PET-OMAD-S (machine-learned potential) gives 2H-aluminum nitride (AlN) an entropy at 298.15 K of 21.24 J/(mol K). In the lab, it shows a standard entropy of 20.2 J/(mol K) (298.15 K, evaluated compilation).
GGA-PBEsol gives Bi2O2Se (bismuth oxyselenide) in I4/mmm an entropy at 298.15 K of 170.25 J/(mol K). In the lab, it shows a standard entropy of 180 J/(mol K) (at 298 K, from decomposition pressures).
r²SCAN predicts that tetragonal hafnia (HfO2) (2.5 GPa) has an entropy at 298.15 K of 59.22 J/(mol K). Experiment gives HfO2 (monoclinic, P21/c) at ambient pressure a standard entropy of 59.4 J/(mol K) (298 K).
GGA-PBEsol gives quartz (silica) (SiO2) in P3221 (4.5 GPa) an entropy at 298.15 K of 41.34 J/(mol K). When SiO2 (α-quartz, P3121) at ambient pressure is measured, the standard entropy is 10.1 cal/(mol K) (298 K).
r²SCAN predicts that AlB in R-3m has an entropy at 298.15 K of 32.20 J/(mol K).
r²SCAN predicts that AgAu in R-3m has an entropy at 298.15 K of 92.96 J/(mol K).
GGA-PBEsol gives HfCaN2 in R-3m an entropy at 298.15 K of 77.32 J/(mol K).
PET-OMAD-S (machine-learned potential) gives AlScN2 in R-3m an entropy at 298.15 K of 53.08 J/(mol K).
GGA-PBEsol predicts that Ca2MgNBi in P4/mmm has an entropy at 298.15 K of 151.25 J/(mol K).
GGA-PBEsol predicts that GaB2N2P in I-4m2 has an entropy at 298.15 K of 65.52 J/(mol K).
r²SCAN predicts that MgSiO3 in R32 has an entropy at 298.15 K of 51.65 J/(mol K). In the lab, MgSiO3 (enstatite, Pbca) shows a standard entropy of 67.74 J/(mol K) (298 K).
GGA-PBEsol gives CaO (quicklime) in P63/mmc an entropy at 298.15 K of 40.26 J/(mol K). As measured, CaO (Fm-3m) has a standard entropy of 39.75 J/(mol K).